Ra
First ionization potential: 5.28 eV

Ta
First ionization potential: 7.55 eV

Pm
First ionization potential: 5.58 eV

Tb
First ionization potential: 5.86 eV

Cd
First ionization potential: 8.99 eV

N
First ionization potential: 14.53 eV